r2SCAN+rVV10 shifted to the HSE06 gap gives β-TeO2 [Pbca] a refractive index at long wavelengths of 2.20, an electronic permittivity of 4.85, a refractive index at 589 nm of 2.29, a birefringence at long wavelengths of 0.203, a birefringence at 589 nm of 0.256 and a Abbe number of 18. Measurements on it find a refractive index of 2.18 (tellurite, orthorhombic, at 671 nm) and a size of the birefringence of 0.35 (tellurite, single crystal, at 671 nm). Measurements on TeO2 (alpha, tetragonal paratellurite, P41212) find an electronic permittivity of 5.38 (single crystal, along c, 300 K, FT-IR reflectance).
r2SCAN predicts that Au1 La3 Pd8 [R3m, no. 160] has a permittivity at 633 nm (ε1) of 4.1 and a permittivity at 633 nm (ε2) of 21.
HSE06+SOC predicts that mobile electrons in In1 Pt2 Sb1 Zr2 [I-42d, no. 122] has a highest power factor over relaxation time (300 K) of 13 ×10¹⁰ W/(m K² s), a highest power factor over relaxation time (600 K) of 30 ×10¹⁰ W/(m K² s) and a highest power factor over relaxation time (900 K) of 49 ×10¹⁰ W/(m K² s).
r2SCAN+rVV10 gives the Sn(101)/single-layer SnSe2 junction a unrelaxed work of separation of 0.811 J/m², a spacing of 2.213 Å, a work function of the contact of 4.341 eV and a change of vacuum level on adding the sheet of 0.724 eV.
r2SCAN predicts that Hf2Fe3Ge [R-3m] has a shear modulus of 101 GPa, a Young's modulus of 250 GPa, a Poisson ratio of 0.24, a density of 11.3 g/cm³, a hydrostatic bulk modulus of 157 GPa and a universal anisotropy index of 0.20.
r2SCAN predicts that spinel MgRh2O4 has a mean longitudinal polar phonon of 74 meV.
r2SCAN+rVV10 predicts that (TiO2)0.925(Nb2O5)0.075 glass (remark: a learned potential made the glass) has a density of 4.097 g/cm³, a Young's modulus of 122.020 GPa, a mean coordination of the cations of 5.689, a mean bond length of 1.949 Å and a formation energy of -3.221 eV/atom.
r2SCAN with HSE06 band edges predicts that the point defect Ga_In in ordered In1.5Ga0.5O3 [R-3, no. 148] has an emission width at 300 K (electron capture at charge +1) of 0.61 eV.
r2SCAN+rVV10 predicts that At1 Cl4 K1 [I4/mcm, no. 140] has a field gradient Vzz (K) of 0.63 ×10²¹ V/m², a field gradient's asymmetry (K) of 0.00, a quadrupole coupling size (K) of 0.920 MHz, a highest NQR line (K) of 0.460 MHz, a field gradient Vzz (At) of -418 ×10²¹ V/m² and a field gradient's asymmetry (At) of 0.00.
r2SCAN+rVV10 gives Al1 Rb1 Se2 [Fddd, no. 70] an energy of formation of -1.33 eV/atom.
r2SCAN gives the (170) surface of YNiIn2 [Cmcm] (no spin) a work function of 3.49 eV.
rVV10 predicts that Fe3 Mn4 Ni1 [I4/mmm, no. 139] has a calculated band gap of 0.00 eV.
r2SCAN gives Au1 In4 Sr1 [Cmcm, no. 63] a states at Fermi level with spin-orbit coupling of 0.28 per eV per atom.
r2SCAN predicts that Pd2 Pt1 Sc4 [R-3m, no. 166] has a states at the Fermi level per eV per atom of its element (Sc 3d) of 0.66, a states at the Fermi level per eV per atom of its element (Pd 4d) of 0.17 and a states at the Fermi level per eV per atom of its element (Pt 5d) of 0.21.
r2SCAN predicts that Mn1 Ni14 W1 [P4/mmm, no. 123] has a net moment of 0.70 μB/atom.
HISS gives Cr1 Li1 Se2 [R-3m, no. 166] a hole mass (harmonic mean over directions) of 0.508 m_e and a largest spin moment on one atom of 3.191 μB.
r2SCAN+rVV10 predicts that Pm-3m YPd3(111) on a P212121 ZnO2H2(010) substrate (remark: this method failed a lab check: work of separation) has a work of separation of 1.65 J/m².
MACE-MPA-0 (machine-learned potential) predicts that Sc3Se2S2 [C2/m] has a lowest optical phonon at the zone centre (negative if imaginary) of 84.71 cm⁻¹.
HSE06 predicts that Ba1 La1 O6 Sr1 Ta1 [Cm, no. 8] (uniaxial [001] strain of +3%) has a volume of 15.8 Å³/atom.
CCSD(T) embedded in RPA+ gives N migration by the interstitial mechanism in ZrO2 (tetragonal, charge +3) (remark: The lowest form's or the saddle's largest moves, in the smaller cell and then in HSE06, add up to over 0.8 Å, so HSE06's value is less sure; In earlier runs, with structures that HSE06 relaxed itself, its barrier was 1.01 eV, so r2SCAN's may not suit this or the later methods; this method missed its lab check) a migration barrier (in all three dimensions) of 0.95 eV.
r2SCAN+rVV10 predicts that Im-3m Cr(110) on a P42/nmc ZrO2(100) substrate has a shortest distance across of 2.05 Å and an interface dipole of 2.70 eV.
r2SCAN+U gives BaCo2(PO4)2 [P-3] a hole mass (in the ab plane) of 41 m_e and a hole mass (along c) of 14 m_e.
r2SCAN+U+rVV10 gives RbMgNiCl6 [C2] a quadrupole coupling size (Mg) of 3.19 MHz, a highest NQR line (Mg) of 0.866 MHz, a field gradient Vzz (Ni) of -2.77 ×10²¹ V/m², a field gradient's asymmetry (Ni) of 0.09, a quadrupole coupling size (Ni) of 10.9 MHz and a highest NQR line (Ni) of 5.44 MHz.
r2SCAN predicts that Ir2GaAl [Fm-3m] has a mean Bader basin volume (Ir) of 20.3 Å³, a mean Bader basin volume (Ga) of 9.6 Å³ and a mean Bader basin volume (Al) of 4.3 Å³.
r2SCAN predicts that Ge2 O6 Sn1 [P-31m, no. 162] (temperature: 300) has a lattice thermal conductivity in its best direction at 300 K by the Boltzmann equation in r2SCAN of 31.64 W/(m K), a mean lattice thermal conductivity with one isotope of each element at 300 K by the Boltzmann equation in r2SCAN of 32.15 W/(m K), a share of the heat-carrying phonons' scattering that is by four-phonon collisions at 300 K by the Boltzmann equation in r2SCAN of 2.0 %, a free path beyond which half of the heat is carried at 300 K by the Boltzmann equation in r2SCAN of 111.9 nm, a lattice thermal conductivity along a at 300 K by the Boltzmann equation in r2SCAN of 30.51 W/(m K) and a lattice thermal conductivity along b at 300 K by the Boltzmann equation in r2SCAN of 30.51 W/(m K).
r2SCAN+rVV10 predicts that Bi2 Fr2 Pt1 [Cmcm, no. 63] has a field gradient Vzz (Bi) of 54.5 ×10²¹ V/m², a field gradient's asymmetry (Bi) of 0.14, a quadrupole coupling size (Bi) of 556 MHz and a highest NQR line (Bi) of 92.5 MHz.
r2SCAN+rVV10 predicts that P2 S1 Zn4 [P42/nmc, no. 137] has a shear modulus of 41 GPa and a Young's modulus of 105 GPa.
r2SCAN predicts that Al3 Cu2 Hf1 Ni1 Y2 [Amm2, no. 38] has an elastic constant (C11) of 128 GPa, an elastic constant (C12) of 95.3 GPa, an elastic constant (C13) of 85.0 GPa, an elastic constant (C22) of 153 GPa, an elastic constant (C23) of 58.8 GPa and an elastic constant (C33) of 169 GPa.
r2SCAN predicts that Na3RuO4 [C2/m] has a rms displacement along one axis at 298 K (Na) of 0.116 Å, a rms displacement along one axis at 298 K (Ru) of 0.063 Å and a rms displacement along one axis at 298 K (O) of 0.081 Å.
HSE06 predicts that Ge1 Te4 Zr1 [Cmc21, no. 36] has a calculated least direct gap of 1.04 eV.
r2SCAN gives Au1 Rh1 Ti2 [P4/mmm, no. 123] a reflectance (450 nm) of 50 %, a reflectance (550 nm) of 52 %, a reflectance (633 nm) of 56 % and a reflectance (650 nm) of 57 %.
HSE06 gives Na3 S6 Ti2 U1 [C2/m, no. 12] a calculated least direct gap of 1.06 eV.